Simulation summary

With r²SCAN+rVV10, we obtain for NaLi2NpBr6 [R3] a volume of 27.7 Å³ per atom.

With r²SCAN, we obtain for antifluorite K2Te (under uniaxial strain of +4.5% in the [001] direction) a volume of 46.6 Å³ per atom. Measurements on unstrained K2Te (Fm-3m) find a volume of 45.15 Å³/atom (diffraction).